DFT results

crystal & space group & theory & result & lab value \\
\hline
tetragonal In2 O6 Sr3 & I4/mmm, no. 139 & DFT (r2SCAN) & gap slope with pressure 17.8 meV/GPa; theoretical gap slope with log volume -1.93 eV; theoretical least direct gap slope with log volume -2.85 eV; hydrostatic bulk modulus 109 GPa & - \\
monoclinic As1 La1 P4 & P2$_{1}$/m, no. 11 & DFT (r2SCAN) & gap slope with pressure -7.4 meV/GPa; theoretical gap slope with log volume 0.39 eV; hydrostatic bulk modulus 53.2 GPa & - \\
tetragonal Ag1 Ge1 In1 Se4 & I-4, no. 82 & r2SCAN+rVV10 & gap slope with pressure -33.9 meV/GPa; theoretical gap slope with log volume 1.09 eV; theoretical least direct gap slope with log volume 1.09 eV; hydrostatic bulk modulus 32.0 GPa & - \\
trigonal Co1 F6 Mg1 Ni1 & P-31c, no. 163 & r2SCAN+U & gap slope with pressure -10.3 meV/GPa; theoretical gap slope with log volume 1.13 eV; theoretical least direct gap slope with log volume 1.17 eV; log moment slope with log volume 0.03; hydrostatic bulk modulus 109 GPa & - \\
monoclinic As1 Eu1 Rb1 S3 & P2$_{1}$/c, no. 14 & r2SCAN+rVV10 & gap slope with pressure -22.9 meV/GPa; theoretical gap slope with log volume 0.60 eV; theoretical least direct gap slope with log volume 0.55 eV; log moment slope with log volume 0.01; hydrostatic bulk modulus 26.2 GPa & - \\
triclinic VO$_{2}$ (vanadium dioxide) & P1, no. 1 & r2SCAN+U & gap slope with pressure -22.5 meV/GPa; theoretical gap slope with log volume 3.41 eV; theoretical least direct gap slope with log volume 2.73 eV; log moment slope with log volume 0.26; hydrostatic bulk modulus 152 GPa & VO2 (monoclinic M1, P21/c): bulk modulus 213 GPa (300 K, high-pressure powder XRD) \\
tetragonal Ca1 Mg3 N4 Si1 & I4$_{1}$/a, no. 88 & DFT (r2SCAN) & gap slope with pressure 43.5 meV/GPa; theoretical gap slope with log volume -5.62 eV; theoretical least direct gap slope with log volume -6.33 eV; hydrostatic bulk modulus 129 GPa & - \\
Cs2MnV2O6Cl2 & Cmm2 & r2SCAN+U & gap slope with pressure -83.0 meV/GPa; theoretical gap slope with log volume 1.24 eV; theoretical least direct gap slope with log volume 1.20 eV; log moment slope with log volume 0.11; hydrostatic bulk modulus 14.9 GPa & - \\
cubic As1 Fe1 Ta1 & F-43m, no. 216 & DFT (r2SCAN) & gap slope with pressure -0.8 meV/GPa; theoretical gap slope with log volume 0.17 eV; theoretical least direct gap slope with log volume -1.77 eV; hydrostatic bulk modulus 213 GPa & - \\
orthorhombic Cu1 S1 Se2 Tl1 Zr1 & Cmcm, no. 63 & DFT (r2SCAN) & gap slope with pressure -7.9 meV/GPa; theoretical gap slope with log volume 0.33 eV; theoretical least direct gap slope with log volume 0.33 eV; hydrostatic bulk modulus 41.6 GPa & - \\